Computed values

In experiments on CrCl3 (R-3), the ordered moment is 2.86 μB (for Cr, at 5.5 K, by neutron diffraction, on a single crystal). Within HSE06+D3, monoclinic CrCl3 (remark: D3 may have made this false) is found to have a Cr spin moment of 2.74 μ_B. hexagonal CrH (P63/mmc) was studied in revPBE+D3, where its Cr spin moment equals 0.00 μ_B.